Within HSE06, Li2FeP4O12 [Pc] is found to have a calculated smallest direct band-gap energy E_g,dir of 4.56 eV, a density of 2.78 g/cc and a formation energy with respect to competing phases of 2 meV per atom.

Within r2SCAN, L12 HfAl3 [Pm-3m] is found to have a reflectance at a wavelength of 450 nm of 50 %, a reflectance at a wavelength of 550 nm of 45 %, a reflectance at a wavelength of 633 nm of 49 % and a reflectance at a wavelength of 650 nm of 51 %.

orthorhombic ordered Ge₀.₅Si₀.₅O₂ [Cmmm] was studied in SevenNet-l3i5 (machine-learned potential), where its atomic volume equals 8.8 Å3/atom.

Ruddlesden–Popper Li₂CaTa₂O₇ [Pnma] was studied in r2SCAN, where its mean Bader basin volume V_Bader of Li equals 3.1 Å3, its mean Bader basin volume V_Bader of Ca equals 11.3 Å3, its mean Bader basin volume V_Bader of Ta equals 9.0 Å3 and its mean Bader basin volume V_Bader of O equals 14.4 Å3.

YMnRuSi2 [I-4m2] was studied in r2SCAN, where its spontaneous magnetization equals 0.40 T and its spin polarization P at the Fermi energy equals 36 %.

TlMnScF6 [P312] was studied in r2SCAN+U, where its E_hull equals 46 meV per atom, its density equals 4.35 g/cc and its ΔE_f with SOC equals -3.270 eV atom⁻¹.

tetragonal MgCoZn₂ [I4/mmm] was studied in r2SCAN, where its N(E_F) equals 0.25 per eV per atom.

tetragonal Cs₂IrClBr₅ [I4mm] was studied in PET-OMat-S (machine-learned potential), where its minimum optical phonon frequency ω_min at the Γ point (imaginary modes negative) equals 31.39 1/cm.

Within HSE06, a F dopant on a S site in tetragonal Zn₃BeS₄ [I-42m] is found to have a (−1/+1) CTL above the VBM of 2.56 eV and a (−1/+1) CTL below the CBM of 1.44 eV.

Pd₃Tc deposited on a-SiO₂ was studied in r2SCAN with HSE06 band edges (remark: a learned potential made the glass; doubtful), where its Schottky barrier Φ_p equals 4.69 eV.

A15 Mo₃Ga was studied in BLYP, where its ΔE_f equals -0.07 eV atom⁻¹. As measured, it has a formation enthalpy of -66.4 kJ/mol (powder, high-temperature direct synthesis calorimetry).

Within r2SCAN+SOC, Sr2RhPt3Si4 [P-4m2] is found to have a DOS within ~0.4 eV of E_F of 0.455 states/eV per atom.

Electrons in SrAl2(P2O7)2 [P-1] was studied in r2SCAN+SOC, where its peak τ-scaled power factor σS²/τ at room temperature equals 3.3 ×10¹⁰ W/(m K² s), its peak τ-scaled power factor σS²/τ at 600 K equals 8.7 ×10¹⁰ W/(m K² s) and its peak τ-scaled power factor σS²/τ at 900 K equals 15 ×10¹⁰ W/(m K² s).

Within r2SCAN+rVV10, trigonal Ge₂As₂Te₅(0001) covered by cubic K₃OI(100) is found to have a separation work of 0.546 J/m², a minimum atom–atom distance between film and substrate of 2.05 Å and a potential step due to the interface dipole of -2.00 eV.

Within PBEsol+DMFT, rhombohedral NiAlAsSe [R3m] (on the lattice of ZnAlAsSe) is found to have a largest lasting magnetic moment of any d shell in the paramagnetic regime of 0.426 Bohr magnetons, a maximum short-time (τ = 0) d-shell moment of 1.102 Bohr magnetons and a quasiparticle mass enhancement factor m*/m_b of 1.650.

A random solid solution of Cu₁.₅Ag₁.₅AsS₄ [Pmn2₁] was studied in HSE06, where its calculated band-gap energy equals 1.13 eV.

orthorhombic SrCaPdSi₃ [Fmmm] was studied in r2SCAN, where its wavelength of the dip in R(λ) equals 540 nm and its reflectivity at the dip wavelength equals 36 %.

Within r2SCAN, SrMgAu2Ge2 [P-3m1] is found to have a first-neighbor distance r(Au–Ge) of 2.58 Å, a first-neighbor distance r(Mg–Au) of 2.90 Å and a first-neighbor distance r(Sr–Ge) of 3.30 Å.

Within r2SCAN, rhombohedral TlSn₂(PO₄)₃ [R-3c] is found to have a rate of change of the band gap with pressure of 111 meV/GPa, a calculated dE_g/d ln V of -14.4 eV, a calculated logarithmic volume derivative of the minimum direct bandgap of -14.4 eV and a hydrostatic bulk modulus of 130 GPa.

Within r2SCAN, tetragonal SrCu₁₂ [I4/mmm] is found to have a width of the hyperbolic frequency range of 0.00 eV and a mean imaginary dielectric constant ε₂ due to interband transitions at wavelengths of 800 to 2500 nm of 50.

tetragonal Ag₂HgSiSe₄ [I-42m] was studied in r2SCAN+rVV10, where its atomic volume equals 25.4 Å3/atom.

Within r2SCAN, interfacial As_Si in the abrupt model of SiO₂ on Si(110) (0.8×10¹⁴ per cm²) (remark: a nearly equal site gives another shift; includes band bending; an idealized interface; this method failed its lab check) is found to have a dopant-induced potential step at the SiO₂/Si interface (positive when SiO₂ bands rise relative to Si) of -0.42 eV.

monoclinic AlMo [C2/m] was studied in HSEsol, where its DOS within ~0.2 eV of E_F equals 0.429 states/eV per atom.

Within r2SCAN+rVV10 with HSE06 band edges, a S dopant on a Cl site in orthorhombic C₁₃H₁₁ClCuN₃ [Cmc2₁] (remark: further charges may be stable) is found to have a (−1/0) CTL above the VBM of 1.71 eV and a (−1/0) CTL below the CBM of 0.76 eV.

orthorhombic TiPd₃ [Pmmn] was studied in r2SCAN, where its maximum first-shell Pd–neighbour separation r_max equals 2.825 Å.

Ra2MgTeO6 [Fm-3m] was studied in r2SCAN+SOC, where its SOC-induced valence-band spin splitting equals 0.00 meV, its valence-band spin-splitting constant equals 0.00 eV Å, its energy separation of the spin-split conduction bands equals 0.00 meV and its linear spin-splitting coefficient of the conduction band equals 0.00 eV Å.

RuAl4 [Cm] was studied in r2SCAN, where its wavelength of the dip in R(λ) equals 670 nm and its reflectivity at the dip wavelength equals 46 %.

monoclinic AgIn(SeO₄)₂ [C2/m] was studied in r2SCAN, where its Pugh ratio (K/G) equals 1.94, its v_l equals 3.73 km/s, its transverse acoustic velocity equals 2.06 km/s, its Debye velocity equals 2.29 km/s, its Debye characteristic temperature equals 280 K and its minimum phonon thermal conductivity equals 0.73 W/mK.

Within r2SCAN+rVV10, triclinic C₆H₃KN₈O₉ [P-1] is found to have an average electron effective mass of 7.30 mₑ.

Within r2SCAN, Cs2PaNp3O12 [P-1] is found to have a hole effective mass along [001] of 6.6 mₑ.

Y2AgGe [Amm2] was studied in r2SCAN, where its unscreened free-electron (Drude) plasma energy equals 2.59 eV, its minimum principal-axis bare plasma energy ħω_p,min equals 1.86 eV, its lowest plasmon energy equals 13.30 eV, its solar-weighted absorptance of an optically thick sample equals 51 %, its daylight transmittance of a 10 nm film equals 32 % and its width of the hyperbolic frequency range equals 0.00 eV.

Within r2SCAN, hexagonal Hf₃Zr₃FeAl₂ [P-62m] is found to have a Curie–Weiss θ of 231 K.